Simulation summary

* Al1 As1 N1 Sc1 [No. 156]: MACE-MPA-0 (machine-learned potential) bulk modulus 84 GPa
* Cu1 Hf4 Ni1 [No. 97]: r²SCAN bulk modulus 134 GPa
* cassiterite (tin dioxide), +2.25% biaxial strain in the (001) plane: GGA-PBEsol bulk modulus 160 GPa [observed: unstrained SnO2 (P42/mnm): bulk modulus 212.3 GPa (single crystal, 298 K, ultrasonic pulse superposition)]
* B1 rubidium iodide: GGA-PBEsol bulk modulus 11 GPa [observed: bulk modulus 11.07 GPa (rock salt, single crystal, 295 K, adiabatic, ultrasonic pulse)]